Computed values

| formula | space group | system | method | remark | result | measured |
|---|---|---|---|---|---|---|
| R-3m Ba2PCl(01-12) on P63/mmc MoTe2(0001), fit 2 | - | - | r2SCAN+rVV10 with HSE06 band edges | - | hole barrier from Ba₂PCl into MoTe₂ 0.609 eV; electron barrier from MoTe₂ into Ba₂PCl 1.22 eV | - |
| ScZn₂Ge | P4/mmm, tetragonal | - | PBEsol | - | ⟨ρλ⟩ (orientational average) 12.73 10⁻¹⁶ Ω m²; (ρλ)_ab 11.90 10⁻¹⁶ Ω m²; out-of-plane (c-axis) ρλ product 14.79 10⁻¹⁶ Ω m²; polycrystalline Poisson's ratio ν (Hill average) 0.229; vL (polycrystal) 5.181 km/s; isotropic aggregate VS 3.071 km/s | - |
| Pd₄AuIn | C2/m, monoclinic | - | HSE06 | - | calculated energy band gap 0.0 eV | - |
| Ca2TeS | R-3m | - | r2SCAN+rVV10 | - | E_form -2.2 eV per atom | - |
| Li₃Pa₂PuSe₆ | C2/m, monoclinic | - | r2SCAN | - | mean Bader atomic volume of lithium 4.1 Å3; mean Bader atomic volume of protactinium 22.1 Å3; mean Bader atomic volume of plutonium 22.0 Å3; mean Bader atomic volume of selenium 34.4 Å3 | - |
| HfAu₅ (100) | C2/m, monoclinic | film thickness 13.2 Å | r2SCAN | - | specific surface energy 1.1 J/m2 | - |
| LaRh₂In | P6₃/mmc, hexagonal | - | r2SCAN | - | interband contribution to ε2 at 3 eV 11; interband contribution to ε2 at 5 eV 7.1 | - |
| Sr₃Fe₂TiO₉ | P3̄m1, trigonal | - | r2SCAN+U | - | modulus of rigidity 105 GPa; tensile modulus 261 GPa; Poisson ratio 0.24; crystallographic density Dx 5.41 g/cm^3; hydrostatic bulk modulus 169 GPa; elastic anisotropy (universal index) 0.06 | - |
| SrYAgS₃ | C2/m, monoclinic | - | HSE06 + SOC | - | 900 K conductivity-to-relaxation-time ratio (undoped) 8.5e-05 ×10¹⁸ per Ω m s | - |
| L21 Cu₂ZrIn | - | - | r2SCAN | - | average self-force constant of Cu 70 N/m; average self-force constant of Zr 152 N/m; average self-force constant of In 126 N/m | - |
| Ca₂PbFeCl₈ | P2/m, monoclinic | - | r2SCAN+U+rVV10 | - | unsigned on-site spin magnetic moment (Fe, w/ SOC) 3.63 μ_B | - |
| TlY(SO₄)₂ | C2/m, monoclinic | - | r2SCAN | - | nearest-neighbour S–O distance 1.45 Å; nearest-neighbour Y–O distance 2.21 Å; nearest-neighbour Tl–O distance 3.03 Å | - |
| baddeleyite-type HfO₂ | - | Ca_Hf-S_O associate | HSE06 | the host may rearrange around Ca_Hf–S_O(+6); Ca_Hf–S_O(+6) may not be converged | spin magnetic moment in the +6 charge state 0 μ_B | - |
| ordered ZnS₀.₅Se₀.₂₅Te₀.₂₅ | R3m, rhombohedral | - | PET-MAD-S 1.6 (machine-learned potential) | - | lowest q = 0 optical phonon frequency ν_opt (minus sign if imaginary) 43.84 1/cm | - |
| WC₂ | R3̄m, rhombohedral | with the lattice vectors of WB₂ | r2SCAN | - | lowest q = 0 optical phonon frequency ν_opt (minus sign if imaginary) -895.1 1/cm | - |
| V₇Rh | I4/mmm, tetragonal | - | SevenNet-0 (machine-learned potential) | - | lowest q = 0 optical phonon frequency ν_opt (minus sign if imaginary) 81.73 1/cm | - |
| MoIr3 | Pmmn | - | r2SCAN | - | partial DOS of Mo 4d states at EF per eV and Mo atom 0.51; partial DOS of Ir 5d states at EF per eV and Ir atom 0.61 | - |
| Cs4HI2Br | P2/m | - | r2SCAN+rVV10 | - | main component Vzz of the EFG tensor at H -0.013 ×10²¹ V/m²; asymmetry parameter of the electric field gradient at H 0.26; size of the H NMR quadrupolar coupling CQ 0.0009 MHz; highest pure quadrupole resonance frequency of hydrogen 0.0007 MHz; main component Vzz of the EFG tensor at Br -1.35 ×10²¹ V/m²; asymmetry parameter of the electric field gradient at Br 0.52 | - |
| Y₂ZnGa₃ | P3m1, trigonal | - | r2SCAN | - | ρλ along the worst axis 16.4 ×10⁻¹⁶ Ω m² | - |
| K₂GeSe₄ | P2₁/c, monoclinic | - | r2SCAN+rVV10 | - | elastic stiffness constant C11 32.2 GPa; elastic stiffness constant C12 11.8 GPa; elastic stiffness constant C13 13.6 GPa; elastic stiffness constant C22 25.2 GPa; elastic stiffness constant C23 15.7 GPa; elastic stiffness constant C33 27.4 GPa | - |
| ZrRuFeAl | F-43m | - | PBEsol | - | bulk modulus B 186 GPa | - |
| Ag2MgSnS4 | P-42m | at 300 K | r2SCAN | - | lattice thermal conductivity (kL) 1.1 W m-1 K-1; κ_lat without phonon-isotope scattering 1.1 W m-1 K-1; κ_lat (grain size 100 nm) 0.90 W m-1 K-1; phonon thermal diffusivity 0.70 mm²/s; volumetric heat capacity at constant volume 1.59 MJ/(m³ K); mode-heat-capacity-weighted average anharmonic linewidth as a percentage of frequency 5.7 | - |
| La₄Zr₃O₁₂ | P1, triclinic | - | r2SCAN | - | modulus of rigidity 53.5 GPa; tensile modulus 138 GPa; Poisson ratio 0.29; crystallographic density Dx 6.07 g/cm^3; hydrostatic bulk modulus 96.8 GPa; elastic anisotropy (universal index) 1.4 | - |
| Fe₂P₂O₇ | P2₁/c, monoclinic | - | MACE-MPA-0 (machine-learned potential) | - | atomic volume 12 A^3/atom | volume 11.11 Å³/atom (298 K, diffraction) |